r2SCAN meta-GGA gives Cu2PdAlSe4 (I-42m) an energy above hull of 109 meV/atom, a cohesive energy of 3.62 eV/atom, a states at Fermi level of 0.57 per eV per atom, an unenhanced Sommerfeld coefficient of 10.72 mJ/(mol K²) and a density of 5.55 g/cm³. r2SCAN+rVV10 gives amorphous 23.4In2O3–18.4Ga2O3–31.2SnO2–27ZnO (mol%) (remark: a learned potential made the glass) a vibrational entropy at 300 K of 2.56 k_B per atom and a zero-point energy of 64.6 meV/atom. PBEsol+DMFT gives YNiS3 (Pnma) (-3% biaxial strain in the (001) plane) an electronic heat capacity coefficient γ of 5.725 mJ/(mol K²). r2SCAN meta-GGA gives beta-strontium orthosilicate (Sr2SiO4) (No. 14) a vibrational entropy (50 K) of 11.9 J/(mol K), a vibrational entropy (100 K) of 44.1 J/(mol K), a vibrational entropy (200 K) of 105.0 J/(mol K), a vibrational entropy (298 K) of 152.6 J/(mol K), a vibrational entropy (600 K) of 255.5 J/(mol K) and a vibrational entropy (1000 K) of 338.8 J/(mol K). As measured, Sr2SiO4 (P21/c) has a standard entropy of 153.1 J/(mol K) (298.15 K, evaluated compilation). r2SCAN+rVV10 predicts that FeOTe (No. 51) has an energy above hull of 216 meV/atom, a cohesive energy of 4.21 eV/atom, a states at Fermi level of 0.56 per eV per atom, an unenhanced Sommerfeld coefficient of 3.96 mJ/(mol K²), a density of 6.60 g/cm³ and a formation energy with spin-orbit coupling of -0.784 eV/atom. r2SCAN+rVV10 predicts that Cu2ZnSnTeSe3 (No. 8) has an energy above hull of 30 meV/atom, a cohesive energy of 3.40 eV/atom, a states at Fermi level of 0.011 per eV per atom, an unenhanced Sommerfeld coefficient of 0.24 mJ/(mol K²), a density of 5.83 g/cm³ and a formation energy with spin-orbit coupling of -0.391 eV/atom. PBEsol+DMFT predicts that intermetallic TaCo2Ni (No. 119) ([100]–[001] shear strain: +1.5%) has an electronic heat capacity coefficient γ of 36.656 mJ/(mol K²). r2SCAN meta-GGA gives intermetallic ZrTi2Nb (No. 123) an energy above hull of 39 meV/atom, a cohesive energy of 5.33 eV/atom, a states at Fermi level of 0.97 per eV per atom, an unenhanced Sommerfeld coefficient of 9.12 mJ/(mol K²) and a density of 6.02 g/cm³. r2SCAN meta-GGA predicts that HfRhZn (Cmcm) has an energy above hull of 0.0 meV/atom, a cohesive energy of 5.17 eV/atom, a states at Fermi level of 0.42 per eV per atom, an unenhanced Sommerfeld coefficient of 2.97 mJ/(mol K²), a density of 11.66 g/cm³ and a formation energy with spin-orbit coupling of -0.744 eV/atom. r2SCAN meta-GGA predicts that CeIrSi3 (cerium iridium silicide) (No. 107) has an energy above hull of 0.0 meV/atom, a cohesive energy of 5.91 eV/atom, a states at Fermi level of 0.33 per eV per atom, an unenhanced Sommerfeld coefficient of 3.85 mJ/(mol K²), a density of 7.84 g/cm³ and a formation energy with spin-orbit coupling of -0.883 eV/atom. When it is measured, the Sommerfeld coefficient is 120 mJ/(mol K²) (ambient pressure). r2SCAN meta-GGA gives LaAsS (Pnma) an isochoric heat capacity (50 K) of 22.2 J/(mol K), an isochoric heat capacity (100 K) of 48.9 J/(mol K), an isochoric heat capacity (200 K) of 66.3 J/(mol K), an isochoric heat capacity (298 K) of 70.8 J/(mol K), an isochoric heat capacity (600 K) of 73.8 J/(mol K) and an isochoric heat capacity (1000 K) of 74.4 J/(mol K). first-order quasi-harmonic phonons in HSE06 (with r2SCAN's k-mesh correction) predicts that Cu (Fm-3m) has a mean linear thermal expansion at 300 K by HSE06 of 18.0 10⁻⁶/K, a mean linear thermal expansion from 300 to 1000 K by HSE06 of 18.7 10⁻⁶/K, a mean Grüneisen parameter at 300 K by HSE06 of 2.04, a thermal pressure coefficient at 300 K by HSE06 of 6.71 MPa/K, a Reuss bulk modulus at 300 K by HSE06 of 117.8 GPa and a heat capacity at constant pressure at 300 K by HSE06 of 24.7 J/(mol K). Experiment gives it a linear thermal expansion coefficient of 17 10⁻⁶/K (annealed), a Grüneisen parameter of 1.96 (derived from expansion, compressibility and heat capacity), a bulk modulus of 140 GPa (cold-drawn) and a heat capacity of 24.1 J/(mol K). PBEsol+DMFT predicts that intermetallic VFeCoGa (No. 216) (+0.8% strain applied along the [001] axis) has an electronic heat capacity coefficient γ of 25.956 mJ/(mol K²). r2SCAN meta-GGA gives intermetallic ScMg2Co (No. 99) an energy above hull of 76 meV/atom, a cohesive energy of 3.12 eV/atom, a states at Fermi level of 0.42 per eV per atom, an unenhanced Sommerfeld coefficient of 3.92 mJ/(mol K²) and a density of 3.31 g/cm³. PBEsol+DMFT at 600 K with a fixed double counting gives Ti3Sn (Pm-3n) (double counting: fixed, bands: pbesol, kelvin: 600) a magnetic ions' share of the states at the poorer edge of the gap by DMFT, taken as 0 if there is no gap or a wide band sets it of 0.00 % and an electronic heat capacity coefficient by DMFT of 22.0 mJ/(mol K²). r2SCAN meta-GGA gives intermetallic Hf2NiCu3In2 (No. 156) an energy above hull of 17 meV/atom, a cohesive energy of 4.50 eV/atom, a states at Fermi level of 0.34 per eV per atom, an unenhanced Sommerfeld coefficient of 6.40 mJ/(mol K²), a density of 10.7 g/cm³ and a formation energy with spin-orbit coupling of -0.269 eV/atom. r2SCAN meta-GGA predicts that intermetallic NdNi2Al3 (No. 191) has an energy above hull of 28 meV/atom, a states at Fermi level of 0.56 per eV per atom, an unenhanced Sommerfeld coefficient of 7.86 mJ/(mol K²) and a density of 5.81 g/cm³. PBEsol+DMFT predicts that intermetallic TiMoAl2 (No. 44) has an electronic heat capacity coefficient γ of 6.960 mJ/(mol K²). r2SCAN meta-GGA predicts that SrCuS2 (strontium copper sulfide) (No. 129) has an energy above hull of 77 meV/atom, a cohesive energy of 4.20 eV/atom, a states at Fermi level of 0.31 per eV per atom, an unenhanced Sommerfeld coefficient of 2.92 mJ/(mol K²) and a density of 4.23 g/cm³. r2SCAN meta-GGA predicts that V4CH3 (No. 166) has an energy above hull of 67 meV/atom, a cohesive energy of 4.50 eV/atom, a states at Fermi level of 0.57 per eV per atom, an unenhanced Sommerfeld coefficient of 10.88 mJ/(mol K²) and a density of 5.67 g/cm³. PBEsol+DMFT predicts that ScRuZn5 (P4/mmm) (+2.4% biaxial strain in the (001) plane) has an electronic heat capacity coefficient γ of 9.303 mJ/(mol K²). r2SCAN meta-GGA predicts that BaCa2RhO5 (barium calcium rhodium oxide) (No. 71) has a vibrational entropy (50 K) of 12.6 J/(mol K), a vibrational entropy (100 K) of 50.4 J/(mol K), a vibrational entropy (200 K) of 134.1 J/(mol K), a vibrational entropy (298 K) of 202.5 J/(mol K), a vibrational entropy (600 K) of 342.9 J/(mol K) and a vibrational entropy (1000 K) of 453.6 J/(mol K). PBEsol+DMFT predicts that intermetallic Li2RhGa (No. 216) has an electronic heat capacity coefficient γ of 3.136 mJ/(mol K²). r2SCAN meta-GGA predicts that Sm4O4Se3 (No. 38) has a vibrational entropy (50 K) of 35 J/(mol K), a vibrational entropy (100 K) of 108 J/(mol K), a vibrational entropy (200 K) of 231 J/(mol K), a vibrational entropy (298 K) of 321 J/(mol K), a vibrational entropy (600 K) of 499 J/(mol K) and a vibrational entropy (1000 K) of 636 J/(mol K). r2SCAN meta-GGA gives CaAlGe2 (calcium aluminum germanide) (No. 164) an energy above hull of 14 meV/atom, a cohesive energy of 3.86 eV/atom, a states at Fermi level of 0.07 per eV per atom, an unenhanced Sommerfeld coefficient of 0.68 mJ/(mol K²) and a density of 4.00 g/cm³. r2SCAN meta-GGA gives intermetallic Y4Ru3Ag (No. 123) an energy above hull of 9 meV/atom, a cohesive energy of 5.13 eV/atom, a states at Fermi level of 0.47 per eV per atom, an unenhanced Sommerfeld coefficient of 8.88 mJ/(mol K²) and a density of 7.71 g/cm³. r2SCAN meta-GGA gives LaMoON2 (P21/c) an energy above hull of 0.0 meV/atom, a cohesive energy of 6.17 eV/atom, a states at Fermi level of 0.14 per eV per atom, an unenhanced Sommerfeld coefficient of 1.65 mJ/(mol K²) and a density of 7.28 g/cm³. r2SCAN meta-GGA predicts that Au6GaSn (R-3) has an energy above hull of 70 meV/atom, a cohesive energy of 3.35 eV/atom, a states at Fermi level of 0.22 per eV per atom, an unenhanced Sommerfeld coefficient of 4.08 mJ/(mol K²), a density of 15.23 g/cm³ and a formation energy with spin-orbit coupling of -0.020 eV/atom. PBEsol+DMFT gives intermetallic Ni4Cu3 (No. 139) (ε_biax = -0.75% in the (001) plane) an electronic heat capacity coefficient γ of 61.593 mJ/(mol K²). PBEsol+DMFT gives L10 TiIr an electronic heat capacity coefficient γ of 5.622 mJ/(mol K²). r2SCAN meta-GGA predicts that La3Mg7Pt4 (C2/m) has an energy above hull of 36 meV/atom, a cohesive energy of 4.09 eV/atom, a states at Fermi level of 0.62 per eV per atom, an unenhanced Sommerfeld coefficient of 20.3 mJ/(mol K²), a density of 7.28 g/cm³ and a formation energy with spin-orbit coupling of -0.750 eV/atom. r2SCAN+rVV10 predicts that Fe2NbTe3 (iron niobium telluride) (No. 11) has an energy above hull of 21 meV/atom, a cohesive energy of 4.31 eV/atom, a states at Fermi level of 0.21 per eV per atom, an unenhanced Sommerfeld coefficient of 2.94 mJ/(mol K²), a density of 6.74 g/cm³ and a formation energy with spin-orbit coupling of -0.280 eV/atom.